First-principles data

compound  symmetry  theory  calculated direct gap E$_{g}$^dir [eV]  measured
delafossite AgFeO$_{2}$  #166  HSE06  2.74  optical gap 1.82 eV (3-layer polytype, powder, diffuse reflectance)